DFT results

| Crystal | Space group | Case | Theory | Remark | Result | measured |
|---|---|---|---|---|---|---|
| MnB$_{4}$ | Pnnm | [100] axis strained uniaxially by +2.25% | vdW-DF2 | - | reflectance R at λ = 589 nm 46.58 %; 589 nm refractive index 4.719; extinction coefficient at 589 nm 1.622; 193 nm refractive index 2.134; extinction coefficient at 193 nm 1.926 | - |
| B2 YIn | Pm$\bar{3}$m | - | anisotropic Eliashberg theory in r2SCAN | - | anisotropic Eliashberg T$_{c}$ (r2SCAN, with any spin-orbit correction) 0.0 K | - |
| SnHgZn$_{2}$S$_{4}$ | I$\bar{4}$2m | - | HSE06 | - | theoretical E$_{g}$ (direct) 2.226 eV | - |
| KYGeS4 | P21 | - | r2SCAN+rVV10 | - | avg. Bader vol. (K) 21.6 Å³; avg. Bader vol. (Y) 14.7 Å³; avg. Bader vol. (Ge) 12.0 Å³; avg. Bader vol. (S) 31.4 Å³ | - |
| La$_{2}$Au$_{3}$GaAl$_{4}$ | P$\bar{4}$m2 | - | r2SCAN | - | absorption cross section per particle volume (C$_{abs}$/V) for a small sphere immersed in water, 400 to 700 nm 17 μm²/μm³; absorption cross section per particle volume (C$_{abs}$/V) for a small sphere immersed in water, 700 to 1350 nm 6.5 μm²/μm³ | - |
| Ti$_{2}$GeSi$_{3}$ | C222$_{1}$ | - | r2SCAN | - | mean atomic volume 14.4 A^3/atom | - |
| Ra2InZrO6 | Fm-3m | - | HSE06 | - | maximum absolute local magnetic moment on O (atomic-sphere integration) 0.18 Bohr magnetons | - |
| pyrochlore Lu$_{2}$V$_{2}$O$_{7}$ | Fd$\bar{3}$m | [110] axis strained uniaxially by +2.4% | r2SCAN | - | minimum optical phonon frequency ω$_{min}$ at the Γ point (imaginary modes negative) -108.0 cm^-1 | - |
| Cu$_{3}$In$_{3}$O$_{8}$ | P2$_{1}$/c | - | r2SCAN | - | formation energy -1.29 eV atom⁻¹ | - |
| Ga$_{4}$NbO$_{8}$(20$\bar{1}$) surface | C2/m | - | r2SCAN | - | adsorption energy of NH$_{3}$ at a cation site -1.59 eV | - |
| CeIr2 | Fd-3m | - | r2SCAN | the magnetic order is undecided | min(E$_{non}$-FM) − E$_{FM}$ 3 meV per magnetic atom | - |
| RbPb$_{2}$F$_{5}$ | I4/mcm | - | r2SCAN+rVV10 | - | ρ 6.74 g/cm³; energy above the convex hull of competing phases 62 meV per atom; atomization energy per atom 4.03 eV atom⁻¹ | - |
| Cmcm ScSi (010) contact on Fm$\bar{3}$m CaO (100) | - | - | r2SCAN+rVV10 with HSE06 band edges | this method failed a lab check: a barrier's change between two metals on one substrate | n-SBH 0.720 eV; p-SBH 4.59 eV | - |
| TiTa$_{3}$Mo | Cm | - | r2SCAN | - | ε$_{1}$ at 633 nm -3.0; imaginary permittivity ε″ at 633 nm 17 | - |
| MgZnO$_{2}$ | R3m | - | r2SCAN | - | theoretical E$_{g}$ (direct) 1.985 eV | MgZnO2 (alloy, P63mc): band gap 4.5 eV (film) |
| MgScZrS4 | Imma | - | r2SCAN | - | unscreened Drude ħω_p 2.76 eV; smallest principal Drude plasma energy ħω_p 2.18 eV; lowest plasmon energy 1.47 eV; spectral width of the transmission window above the plasmon 1.37 eV; solar absorptivity of the opaque material 74 %; daylight transmittance of a 10 nm film 91 % | - |
| ZrAgZn$_{17}$ | R3m | - | r2SCAN | - | imaginary dielectric function ε$_{2}$ (interband only) at 0.5 eV 96; imaginary dielectric function ε$_{2}$ (interband only) at 0.75 eV 74; imaginary dielectric function ε$_{2}$ (interband only) at 1 eV 65; imaginary dielectric function ε$_{2}$ (interband only) at 1.25 eV 48; imaginary dielectric function ε$_{2}$ (interband only) at 1.5 eV 41; imaginary dielectric function ε$_{2}$ (interband only) at 2 eV 35 | - |
| Ca$_{2}$Ir$_{3}$PdGe$_{4}$ | P$\bar{4}$m2 | - | r2SCAN | - | avg. Bader vol. (Ca) 13.2 Å³; avg. Bader vol. (Ir) 24.2 Å³; avg. Bader vol. (Pd) 19.2 Å³; avg. Bader vol. (Ge) 15.8 Å³ | - |
| Nd$_{3}$AlSe$_{6}$ | Cmc2$_{1}$ | - | HSEsol | - | mean atomic volume 27.2 A^3/atom | - |
| Fdd2 Sr$_{3}$P$_{4}$ (100) on P4/nmm ThOTe (001) | - | - | r2SCAN+rVV10 | - | minimum distance across the interface d$_{min}$ 2.52 Å | - |
| Nb$_{2}$Co$_{3}$NiSi$_{4}$ | C222 | - | r2SCAN | - | magnetic moment 0.07 μB/atom | - |
| moskvinite KNa$_{2}$YSi$_{6}$O$_{15}$ | - | substitutional Mg impurity at the Y site (MgY), Δμ at the growth limit of lowest defect ΔH$_{f}$ | r2SCAN with HSE06 band edges | further charges may be stable | formation energy at the VBM for charge state 0 1.52 eV; formation energy at the VBM for charge state -1 3.72 eV | - |
| defect chalcopyrite CdAl$_{2}$Te$_{4}$ | - | Te on the Al site (TeAl), 2b position, fractional coordinates 0, 0, 0.5, optimal growth conditions for forming the defect | r2SCAN+rVV10 with HSE06 band edges | - | formation energy at the VBM for charge state -3 7.28 eV | - |
| CdInSbTe | R3m | - | HSE06 + spin-orbit coupling | - | undoped Seebeck coefficient at 300 K -596 μV K⁻¹; undoped Seebeck coefficient at 600 K -339 μV K⁻¹; undoped Seebeck coefficient at 900 K -231 μV K⁻¹ | - |
| Ca2Fe6O11 | R32 | - | r2SCAN+U | - | mean atomic volume 11.8 A^3/atom | - |
| Yb$_{3}$P$_{6}$O$_{6}$N$_{8}$ | P$\bar{3}$ | 300 K | r2SCAN | - | median mean free path of heat-carrying phonons 2.0 nm; median v$_{g}$ (heat carriers) 1.8 km/s; median heat-carrier lifetime 1.2 ps | - |
| InGa$_{3}$O$_{6}$ | Cm | holes | HSE06 + spin-orbit coupling | - | (S²σ/τ)_max at T = 300 K 22 ×10¹⁰ W/(m K² s); (S²σ/τ)_max at T = 600 K 35 ×10¹⁰ W/(m K² s); (S²σ/τ)_max at T = 900 K 45 ×10¹⁰ W/(m K² s) | - |
| ErV$_{2}$Al$_{20}$ | Fd$\bar{3}$m | - | r2SCAN | - | average QTAIM charge of Er 1.39 e; average QTAIM charge of V -0.43 e; average QTAIM charge of Al -0.03 e | - |
| BaSbAsO$_{6}$ | P312 | 300 K | r2SCAN | - | grain-interior phonon thermal conductivity parallel to a at 100 nm grain size 7.1 W/(m K); κ$_{L}$ ∥ b (within one 100 nm grain) 7.1 W/(m K); intragrain lattice thermal conductivity along c for a grain size of 100 nm 2.9 W/(m K) | - |
| Sn2GeSi | I-42d | 119Sn Mössbauer spectrum | r2SCAN | - | isomer shift (IS) at the Sn site relative to CaSnO$_{3}$ or SnO$_{2}$ 1.81 mm/s; QS(Sn) 0.23 mm/s; EFG tensor eigenvalue V$_{zz}$ for Sn 2.41 ×10²¹ V/m²; η of the EFG at Sn 0.98 | - |
| Mo2TeSe2S | P3m1 | - | HSE06 + spin-orbit coupling | - | undoped electrical conductivity over relaxation time along the a axis at 300 K 20 ×10¹⁸ per Ω m s; undoped electrical conductivity over relaxation time along the a axis at 600 K 21 ×10¹⁸ per Ω m s; undoped electrical conductivity over relaxation time along the a axis at 900 K 22 ×10¹⁸ per Ω m s | - |
| Sc6BiP2Te3 | C2/m | - | r2SCAN | - | average interband ε₂ between 800 and 2500 nm 15 | - |